Compound	Space group	Case	Theory	Remark	Result	expt.
Cr2V5W2	P-1, triclinic	-	DFT-r2SCAN	-	mean Bader basin volume V_Bader of V 11.9 Å^3; mean Bader basin volume V_Bader of W 18.3 Å^3; mean Bader basin volume V_Bader of Cr 13.6 Å^3	-
zinc-blende MgS	-	Pr atom occupying a Mg lattice site	r2SCAN with HSE06 band edges	further charges may be stable	0–0 transition energy for hole capture starting from charge state 0 3.58 eV; structural relaxation energy after a defect of charge 0 captures a hole 0.59 eV; ⟨ħω⟩ (h⁺ capture, initial q = 0) 31 meV; lower-bound estimate of the Huang–Rhys parameter S for hole trapping in charge state 0 18.8; classical NMP hole-capture barrier (initial charge state 0) 3.83 eV; peak photon energy emitted if hole capture by the 0 charge state is radiative 3.00 eV	-
2H-WTe2	P63/mmc	Nb on W's site	r2SCAN+rVV10 with HSE06 band edges	further charges may be stable	acceptor level (-/0) above Ev 0.07 eV; acceptor level (-/0) below Ec 1.17 eV	-
In6S7	P21/m	-	LAK	-	calculated bandgap energy 0.95 eV	band gap 0.64 eV (single crystal, electrical conductivity and Hall coefficient against temperature)
Cs2F4OTe	Cmcm, orthorhombic	-	DFT-r2SCAN	-	DOS effective mass md* of the conduction band 4.6 mₑ; 300 K effective density of conduction-band states NC 2.4e+20 per cm³; E_CB2 − E_CB1 0.04 eV; effective hole mass 16 mₑ; hole density-of-states effective mass 20 mₑ; 300 K effective density of valence-band states NV 2.2e+21 per cm³	-
Tl3VBr6	P21/c	-	r2SCAN+U+rVV10	-	net magnetization 0.20 Bohr magnetons per atom	-
β-Ga1.5In0.5O3/β-Ga1.75In0.25O3 heterostructure, (010) orientation, at the in-plane lattice constant of β-Al0.25In0.5Ga1.25O3	-	-	a dielectric-dependent hybrid + spin-orbit coupling	this method failed a lab check: barrier for holes	valence band step from the second layer to the first layer 0.042 eV	-
CoRe2Sn3	Cmmm, orthorhombic	-	DFT-PBEsol	-	minimum optical phonon frequency ω_min at the Γ point (imaginary modes negative) -88.84 1/cm	-
F5LaV	C2/c, monoclinic	-	r2SCAN+U	-	elastic constant C46 -8.4 GPa	-
O8Ru3Ti	Immm, orthorhombic	Ag at infinite dilution	DFT-r2SCAN	it replaces Ti	enthalpy of solution at saturation 1.93 eV; change in volume on solute incorporation 6.2 Å³ per solute atom; impurity magnetic moment 0.3 μB	-
As2BaO8Ti	P-3, trigonal	+1.5% isotropic strain within the (0001) plane	DFT-HSE06	-	volume 14.9 Å³ per atom	-
GeNi2	P-62m, hexagonal	(30-32) facet, spin polarization neglected	DFT-r2SCAN	-	work function φ 4.73 eV	-
MnPtRh2	P4/mmm	at 2.5 GPa	PBEsol+DMFT	-	max. long-lived d moment (PM state) 3.692 μB; maximum short-time (τ = 0) d-shell moment 3.851 μB	-
Cr (110) coating on tetragonal zirconia-structured HfO2 (001)	-	-	r2SCAN+rVV10	this method failed a lab check: a work of adhesion's change between two substrates	interface separation energy 2.17 J/m2; metal–substrate work of adhesion Wa (not exceeding 2σ_metal) 2.17 J/m2; angle of contact 108 deg	-
Ni2PdPt2	C2/m, monoclinic	-	DFT-r2SCAN	-	distance between nearest nickel atoms 2.56 Å; dNN(Ni–Pt) 2.59 Å; dNN(Ni–Pd) 2.66 Å	-
double perovskite Ba2MnWO6	Fm-3m	(111) surface, ending in half a plane of Mn over BaO3	r2SCAN+U	-	μ_loc (topmost Mn atoms) 3.75 μB	-
Au2BaO2	I4_1/amd, tetragonal	-	DFT-r2SCAN	-	shear modulus 17 GPa; elastic modulus (E) 46 GPa	-
hexagonal BN	-	migration of the O_N–V_N pair, q=+2	DFT-r2SCAN	The guest and the vacancy have formal charges of one sign, so they may repel, and be kept together only by the definition; At the highest saddle the closed shell isn't the lowest electronic state; this method missed its lab check	E_mig (within the (0 0 1) plane) 5.78 eV	-
BiGaO3 (001) [Pcca] with a SiGe (110) [F-43m] overlayer	-	-	r2SCAN+rVV10 with HSE06 band edges	-	valence band step from the substrate to the film 2.08 eV	-
CsNbN2	Fd-3m	-	DFT-r2SCAN	-	enthalpy of formation -1.00 eV atom⁻¹	-
KLi2LuSb2	P-3m1, trigonal	(11-20) facet, thickness t = 11.5 Å	HSEsol	-	surface EA 2.68 eV	-
Ag3AuGa4La2	P-4m2, tetragonal	-	DFT-r2SCAN	-	plasma frequency 4.92 eV; Fermi-surface rms average of vF 5.75 ×10⁵ m/s; resistivity–mean free path product (ρλ) 12.7 ×10⁻¹⁶ Ω m²; ωp,min 4.12 eV; highest plasma frequency ωp in any direction 5.27 eV; resistivity × MFP along the best axis 11.0 ×10⁻¹⁶ Ω m²	-
La4SiSnTe2	P2/m, monoclinic	-	r2SCAN+rVV10	-	worst-axis resistivity scaling figure of merit ρ0 × λ 179 ×10⁻¹⁶ Ω m²	-
Au2SbSe	Cm, monoclinic	-	DFT-r2SCAN	metallic, and in good metals electrons carry most of the heat	bulk/shear modulus ratio 2.47; compressional wave velocity 2.27 km/s; transverse speed of sound 1.17 km/s; average speed of sound 1.31 km/s; TD 134 K; minimum phonon thermal conductivity 0.31 W m-1 K-1	-